Laboratory data

Experiments find that Li4NCl (R-3m, hexagonal axes, Z = 3, powder) has a volume of the conventional unit cell of 229.7 Å³.

Experiment gives SrGeAu3 (P4/nmm, Z = 2, 173 K, diffraction) a volume of the conventional unit cell of 216.1 Å³.

Experiments find that AlB2 (P6/mmm, 3 atoms per cell, X-ray powder diffraction) has a volume of the conventional unit cell of 25.44 Å³.

Experiments find that SrCl2 (cubic, Fm-3m, Z = 4) has a volume of the conventional unit cell of 342.1 Å³.

Experiment gives Ba2ErNbO6 (cubic double perovskite, Fm-3m, Z = 4) a volume of the conventional unit cell of 598.4 Å³.

Experiment gives CeO2 (Fm-3m, Z = 4, 295 K, diffraction) a volume of the conventional unit cell of 158.3 Å³.

Experiment gives Nb3SBr7 (P3m1, Z = 1, single crystal, single-crystal X-ray diffraction) a volume of the conventional unit cell of 275.3 Å³.

Experiments find that KGdCO3F2 (Fddd, 128 atoms per cell, diffraction) has a volume of the conventional unit cell of 1713 Å³.

Experiment gives ScZnPd (Cmcm, Z = 4, single crystal, single-crystal X-ray diffraction) a volume of the conventional unit cell of 205.8 Å³.

Experiment gives Y3Co (cementite Fe3C-type orthorhombic, Pnma, 16 atoms per cell, Pnma setting, powder XRD) a volume of the conventional unit cell of 420.2 Å³.

Experiment gives KHI2F12 (I4/mcm, Z = 4, 113 K, diffraction) a volume of the conventional unit cell of 993.7 Å³.

Experiments find that Cs2NaCrCl6 (cubic, Fm-3m, Z = 4) has a volume of the conventional unit cell of 1061 Å³.

Experiment gives Na2SrP2H16S6O8 (C2/c, Z = 4, 223 K, diffraction) a volume of the conventional unit cell of 1782 Å³.

Experiments find that CrHO2 (Pmn21, 8 atoms per cell, diffraction) has a volume of the conventional unit cell of 62.59 Å³.

Experiment gives Sc(MnSn)6 (P6/mmm, Z = 1, powder X-ray diffraction) a volume of the conventional unit cell of 231.8 Å³.

Experiments find that C13H3F2N2S2 (P-1, 44 atoms per cell, 298 K, diffraction) has a volume of the conventional unit cell of 564.7 Å³.